Rb₃SbTe₃ [R3m] by GW (G0W0 from r2SCAN) -> calculated VBM–CBM gap 2.22 eV
Y₆Mg₅Au [Cmmm] by r2SCAN -> interband contribution to ε_2 at 0.5 eV 49, interband contribution to ε_2 at 0.75 eV 31, interband contribution to ε_2 at 1 eV 22, interband contribution to ε_2 at 1.25 eV 19, interband contribution to ε_2 at 1.5 eV 19, interband contribution to ε_2 at 2 eV 17
NiPt2 [Pnma] by r2SCAN -> on-site magnetic moment m_Ni 1.10 μB
ScVO4 [Cmcm], self-trapped electron by r2SCAN -> E_trap 0.39 eV, energy level below the conduction band minimum 1.34 eV, strain energy of the distorted lattice 0.95 eV, hopping activation energy E_a 0.29 eV
InRuO₄ [P2₁/c] by r2SCAN -> mean Ru spin moment together with the spin it induces in its surroundings 2.69 μB
FeCu4S4 [I-42m], +2% uniaxial strain along [001] by r2SCAN -> density of states within about 0.2 eV of the Fermi energy 0.331 states/eV per atom, spin polarisation near the Fermi level 90.38 %, highest spin magnetic moment among all atomic sites 3.281 μB, strain-induced change in total energy 1.402 meV/atom, stress along the uniaxial loading direction (positive for tension) 1.314 GPa
LiGeSe₂ [P1̄], Sb-for-Se substitution, crystallographic site 2i, (x, y, z) = (0.29, 0.78, 0.4) by r2SCAN with HSE06 band edges (remark: further charges may be stable) -> charge-state transition level (0/-) referenced to the VBM 1.12 eV, charge-state transition level (0/-) under the CBM 0.94 eV
MgCoBO₄ [Pnma], Mg-on-Co antisite by r2SCAN with HSE06 band edges (remark: further charges may be stable) -> number of unpaired spins in charge state 0 1, number of unpaired spins in charge state -1 0.00
tetragonal tin monoxide by r2SCAN0 -> volume 17.7 Å^3/atom; vs lab value: volume 17.46 Å³/atom (diffraction)
KSn2P2 [R-3m] by r2SCAN+rVV10 -> reflectance at a wavelength of 450 nm 38 %, reflectance at a wavelength of 550 nm 38 %, reflectance at a wavelength of 633 nm 33 %, reflectance at a wavelength of 650 nm 33 %
CsPmSiO₄ [P2₁/m] by r2SCAN -> E(VB) − E(VB−1) 0.00 eV
LiInF₄ [Pbcn] by r2SCAN -> vibrational Helmholtz energy A_vib at 50 K 53 meV/atom, vibrational Helmholtz energy A_vib at 100 K 52 meV/atom, vibrational Helmholtz energy A_vib at 200 K 41 meV/atom, vibrational Helmholtz energy A_vib at 298 K 21 meV/atom, vibrational Helmholtz energy A_vib at 600 K -77 meV/atom, vibrational Helmholtz energy A_vib at 1000 K -265 meV/atom
NiRhP [P4/nmm], hole-type charge carriers by r2SCAN + SOC (remark: The undoped crystal's own electrons and holes change the coefficient by 10 μV/K or more up to 10²¹ per cm³ at 300 K, up to 10²¹ at 600 K and up to 10²¹ at 900 K, and the second set's often at heavier doping and lower temperature too. Those values, of which some even have their sign reversed, hang on the overlap, and on giving electrons and holes the same relaxation time. r2SCAN can close a real gap) -> thermopower at 300 K for a doping level of 1e+18 cm⁻³ -6 μV/K, thermopower at 300 K for a doping level of 1e+19 cm⁻³ -6 μV/K, thermopower at 300 K for a doping level of 1e+20 cm⁻³ -6 μV/K, thermopower at 300 K for a doping level of 1e+21 cm⁻³ -6 μV/K
CuAu₂ZnAl [P2₁/m] by r2SCAN -> DOS at the Fermi level 0.19 per eV per atom
BaLa8Ir4 [C2/m] by r2SCAN (remark: doubtful: it includes the strain energy of another functional's geometry) -> ΔE_f -0.64 eV per atom
Ta₃NbC₂N₂ [Pmm2] by r2SCAN -> density of states within about 0.2 eV of the Fermi energy 0.497 states/eV per atom
CaSc₂ [P4/nmm] by r2SCAN -> real part of the dielectric constant at a wavelength of 633 nm -7.8, imaginary relative permittivity (2nk) at 633 nm 12
RbNaMoS₄ [P2₁/m] by r2SCAN+rVV10 -> Bader volume averaged over Rb sites 28.1 Å3, Bader volume averaged over Na sites 9.8 Å3, Bader volume averaged over Mo sites 14.2 Å3, Bader volume averaged over S sites 34.6 Å3
Ca₂Al₂Sn₂O₉ [Pbcn], Si-for-Al substitution, at the allowed chemical potentials that minimize its formation energy by r2SCAN with HSE06 band edges (remark: further charges may be stable) -> formation energy at the VBM for charge state +1 -3.21 eV, formation energy at the VBM for charge state -1 6.59 eV
PbTe₃ [I4/mmm] by r2SCAN+rVV10 -> elastic constant C11 70.8 GPa, elastic constant C12 55.3 GPa, elastic constant C13 21.6 GPa, elastic constant C33 105 GPa, elastic constant C44 4.5 GPa, elastic constant C66 47.9 GPa
CsK₂MnBr₅ [I4/mcm] by r2SCAN+U+rVV10 -> energy above the convex hull 23 meV/atom, ρ 3.67 g cm⁻³
Ba3W2O9 [R-3c] by HSE06 -> calculated VBM–CBM gap 5.02 eV
As₄Se₂S₃ [C2/c], -2.4% axial strain in the [100] direction by r2SCAN+D3(BJ) -> calculated minimum vertical band gap 0.985 eV
Ta₄Al₃ [P6/mmm], Hf-for-Ta substitution (8-fold site), substituted fraction x = 1/16 by mBEEF (remark: doubtful: it includes the strain energy of another functional's geometry) -> ΔE_sub -0.10 eV